Simulation summary

r²SCAN+U+rVV10 gives orthorhombic NH4NiPO4·6H2O [Pmn21] a ΔEf of -1.21 eV/atom.
RPA@r²SCAN gives rock-salt NbC [Fm-3m] a ΔEf of -0.65 eV/atom. In the lab, NbC (Fm-3m) shows a formation enthalpy of -141 kJ/mol.
r²SCAN gives delafossite-type CuNdO2 a ΔEf of -2.44 eV/atom.
GGA-PBEsol predicts that trigonal InPdAu2Co [P3m1] has a ΔEf of 0.10 eV/atom.
r²SCAN+D3(BJ) predicts that rhombohedral Zn3Cd2S3Se2 [R3m] (remark: doubtful: it includes the strain energy of another functional's geometry) has a ΔEf of -0.85 eV/atom.
HSE06+D3 gives triclinic WHgI6 [P-1] a ΔEf of -0.14 eV/atom.
r²SCAN predicts that trigonal NpRbCsF6 [P-31c] has a ΔEf of -3.58 eV/atom.
r²SCAN+rVV10 gives triclinic C5H8Cl8N6O4P6 [P-1] a ΔEf of -0.65 eV/atom.
r²SCAN predicts that orthorhombic InZn2PN4 [Pmn21] (remark: doubtful: it includes the strain energy of another functional's geometry) has a ΔEf of -0.44 eV/atom.
r²SCAN predicts that tetragonal GaPd7P2Te2 [I4/mmm] has a ΔEf of -0.46 eV/atom.
optB88-vdW gives cubic HfCa6Se8 [Fm-3m] a ΔEf of -2.01 eV/atom.
r²SCAN+rVV10 gives triclinic C14H18O10S2 [P-1] a ΔEf of -0.52 eV/atom.
r²SCAN gives tetragonal Cr2PrSi2C [P4/mmm] a ΔEf of -0.41 eV/atom.
r²SCAN predicts that monoclinic Zr5N2 [C2/c] has a ΔEf of -1.17 eV/atom.
r²SCAN+rVV10 predicts that monoclinic Al4Ga2Sb3As3 [C2] has a ΔEf of -0.37 eV/atom.
r²SCAN+U+rVV10 gives RbTl2MoBr8 [P2/m] a ΔEf of -0.93 eV/atom.